## Y3RhIr2Ga2Sn (space group Amm2)
r2SCAN results
incompressibility: 124 GPa

## trivanadium pentoxide (V$_3$O$_5$) (space group P2/c)
r2SCAN+U results
incompressibility: 210 GPa
observed: bulk modulus = 269 GPa (single crystal, isothermal, linear PV fit, diamond anvil cell XRD)

## MnRh$_6$Pd (space group P4/mmm)
r2SCAN results
incompressibility: 234 GPa

## MgSnSeO$_6$ (space group P312)
SevenNet-0+D3(BJ) (machine-learned potential) results
incompressibility: 127 GPa

## EuCa$_3$Zn$_2$ (space group P4mm)
HSE06 results
incompressibility: 23 GPa

## Ti5VGa2 (space group P-4m2)
r2SCAN results
incompressibility: 120 GPa

## Sr$_2$(Se$_2$O$_5$)(SeO$_3$) (space group P$\bar{1}$)
r2SCAN results
incompressibility: 31 GPa

## MgHgZn$_2$Te$_4$ (space group I$\bar{4}$)
PBEsol results
incompressibility: 44 GPa

## InVCl3 (space group R-3)
r2SCAN+rVV10 results
incompressibility: 18 GPa

## Heusler Co$_2$MnSb (space group Fm$\bar{3}$m)
r2SCAN results
incompressibility: 182 GPa

## wurtzite mercury(II) telluride
Stillinger-Weber (force field) results
incompressibility: 42 GPa
observed: HgTe (F-43m): bulk modulus = 45.5 GPa

## silver orthothiophosphate (Ag$_3$PS$_4$) (space group Pmn2$_1$)
r2SCAN results
incompressibility: 44 GPa

## In$_4$GaPSb$_4$ (space group Cm)
PBEsol results
incompressibility: 48 GPa

## C$_9$H$_{10}$O$_3$ (space group P2$_1$)
r2SCAN+rVV10 results
incompressibility: 12 GPa

## BaMgZnGe$_2$ (space group I$\bar{4}$m2)
r2SCAN results
incompressibility: 53 GPa

## Co$_3$Ga$_2$Ge (space group Cmmm)
r2SCAN results
incompressibility: 186 GPa

## Ta3Mo2Ir (space group Cmmm)
r2SCAN results
incompressibility: 260 GPa

## Cu3TaS3Se (space group R3m)
PBEsol results
incompressibility: 44 GPa

## Ba2Pd6ZnIn (space group R-3)
r2SCAN results
incompressibility: 78 GPa

## CaAgF$_3$ (space group R3c)
r2SCAN results
incompressibility: 62 GPa

## NiPd$_7$Pt$_4$ (space group P$\bar{3}$m1)
r2SCAN results
incompressibility: 210 GPa

## Cd$_6$S$_3$Se$_2$Te (space group P31m)
Stillinger-Weber (force field) results
incompressibility: 55 GPa

## EuHI (space group P4/nmm)
r2SCAN+rVV10 results
incompressibility: 23 GPa

## Co$_4$Al$_3$Sn (space group R$\bar{3}$m)
r2SCAN results
incompressibility: 173 GPa

## Tb-Rh-Sn compound TbRh₃Sn₂ (space group P-3m1)
r2SCAN results
incompressibility: 123 GPa

## BaMg$_2$Sb$_2$ (space group I4/mmm)
r2SCAN+rVV10 results
incompressibility: 38 GPa

## Y$_5$Sc$_3$As$_8$ (space group R$\bar{3}$m)
r2SCAN results
incompressibility: 84 GPa

## BaCa$_2$Ga$_2$ (space group C2/m)
r2SCAN results
incompressibility: 27 GPa

## cubic BaF2 (space group Fm-3m)
PET-MAD, Reuss's bound at 300 K, on a structure that the potential relaxed and DFT didn't results
incompressibility: 57 GPa
observed: bulk modulus = 56.9 GPa (fluorite, ultrasonics)

## Ca$_2$(AsO$_4$)Cl (space group Pbcm)
r2SCAN results
incompressibility: 64 GPa

## Ti$_3$Co$_2$ (space group P4/mmm)
r2SCAN results
incompressibility: 145 GPa

## Y$_3$MgIr$_3$Zn$_2$ (space group Amm2)
r2SCAN results
incompressibility: 113 GPa